DFT results

| Formula | Space group | Case | measured | Method | Remark | Result |
|---|---|---|---|---|---|---|
| SrSnN | No. 129 | - | - | PBEsol | - | net magnetization 0.0 Bohr magnetons per atom |
| Ge4Te3S | No. 160 | - | - | a calculation of effective masses (r2SCAN on HSE06's structure, without spin-orbit coupling) | - | avg. mh* 0.283 m0; conduction-band density of states effective mass 1.009 m0; electron effective mass in the lightest direction 0.261 m0; electron effective mass in the heaviest direction 0.487 m0; interband spacing to the next-higher band at the electron band edge 0.29 eV; hole density-of-states effective mass 0.332 m0 |
| Sr2ZrHfO6 | No. 99 | - | - | PW91 | - | me* 0.57 m0 |
| hafnium phosphide | No. 225 | - | HfP (P63/mmc): density = 9.78 g/cm³ (X-ray) | r²SCAN | - | volumetric mass density 9.75 g cm⁻³; formation energy with respect to competing phases 74 meV/atom; DOS(EF) 0.41 per eV per atom |
| delafossite copper gallium oxide | - | - | density = 6.034 g/cm³ (X-ray) | r²SCAN | - | volumetric mass density 6.30 g cm⁻³; formation energy with respect to competing phases -15 meV/atom; cohesive energy (E_coh) 4.61 eV per atom |
| RuNiSi2 | P21 | (001) surface, 4.6 Å film | - | LDA | - | vacuum work function 4.7 eV |
| Zn4B6O13 | No. 217 | - | - | r²SCAN | - | conduction-band density of states effective mass 0.64 m0; electron effective mass in the lightest direction 0.66 m0; electron effective mass in the heaviest direction 0.66 m0; interband spacing to the next-higher band at the electron band edge 3.94 eV; hole density-of-states effective mass 13.61 m0; minimum eigenvalue of the hole effective-mass tensor 4.61 m0 |
| K | Im-3m | - | plasma energy = 3.72 eV (bcc, optical) | PBE | - | electronic DOS in a window of about ±0.2 eV centered on the Fermi energy 0.654 states/eV per atom; ⟨vF⟩ 9.066 10⁵ m/s; direction-averaged Drude plasma frequency 4.639 eV; direction-averaged resistivity scaling figure of merit (ρ0λ) 20.34 10⁻¹⁶ Ω m² |
| zinc thioaluminate | No. 82 | - | ZnAl2S4 (Fd-3m): band gap = 3.5 eV (single crystal, 300 K, optical absorption edge) | HSE06 | - | computed band gap 4.3 eV |
| RbTlS | No. 156 | - | - | r2SCAN, of the electrons alone | - | n 2.247 |
| MoSeTe | No. 186 | 2D slab, 1L nanosheet | - | PBE+D3(BJ) | - | energy of cleavage 0.6 J/m^2 |
| Cu | Fm-3m | -1.6% biaxial strain in the (001) plane | unstrained Cu (Fm-3m): volume = 11.81 Å³/atom (diffraction) | PBEsol | - | cell volume per atom 11 A^3/atom |
| RbNbS3 | No. 186 | - | - | r2SCAN+rVV10 | - | net magnetization 0.0 Bohr magnetons per atom |
| LaCu2 | No. 191 | - | volume = 20.81 Å³/atom (diffraction) | PBEsol | - | cell volume per atom 20 A^3/atom |
| aluminum | - | under uniaxial strain of -2% in the [001] direction | unstrained Al (fcc, Fm-3m): density = 2.7 g/cm³ | PBEsol | - | volumetric mass density 2.795 g cm⁻³; mean nearest-neighbor separation 2.818 angstrom; minimum distance from Al to its nearest neighbors 2.818 angstrom; longest Al bond length in the first coordination shell 2.855 angstrom; average transverse strain 0.592 % |
| AlN | - | sheet | - | HSE06 | - | computed band gap 4.0 eV |
| anatase TiO2 | I41/amd | - | volume = 11.17 Å³/atom (diffraction) | PET-OMAD-S (machine-learned potential) | - | cell volume per atom 11 A^3/atom |
| magnesium oxide | - | under 3 GPa pressure | MgO (Fm-3m) at ambient pressure: band gap = 7.83 eV | HSE06@PBE | - | computed Eg^dir 6.664 eV |
| FeNb2Se4 | No. 8 | - | - | r²SCAN | - | volumetric mass density 6.47 g cm⁻³; cohesive energy (E_coh) 4.69 eV per atom; DOS(EF) 0.26 per eV per atom |
| iridium | - | - | C44 = 256 GPa (single crystal, 300 K), Poisson's ratio = 0.26 (fcc, 293 K), longitudinal speed of sound = 5.38 km/s (298 K), transverse speed of sound = 3050 m/s, or 3.05 km/s (fcc), Debye temperature = 420 K (cubic) | PBEsol | - | c44 283.7 GPa; Poisson's ratio (Voigt–Reuss–Hill average) 0.241; polycrystalline P-wave velocity 5.617 km s⁻¹; transverse sound velocity vt of the polycrystalline aggregate 3.281 km s⁻¹; Debye temperature ΘD from the average sound velocity 448.5 K |
| TiZr3N4 | No. 123 | - | - | PET-OMat-S (machine-learned potential) | - | cell volume per atom 12 A^3/atom |
| Cu4I3Br | No. 215 | - | - | PBEsol | doubtful | relative permittivity εr (electronic contribution, averaged over directions) 6.661; direction-averaged n(0) 2.581 |
| Sc2RhO2 | No. 139 | wavelength: 633, thickness: 10 | - | PBEsol, for the best-conducting or the mean polarisation | - | lowest plasmon excitation energy (polarization-averaged or polarized along the best-conducting direction) 9.13 eV |
| lithium metathioborate | No. 122 | - | - | r²SCAN | - | volumetric mass density 2.30 g cm⁻³; formation energy with respect to competing phases 3 meV/atom; cohesive energy (E_coh) 4.34 eV per atom |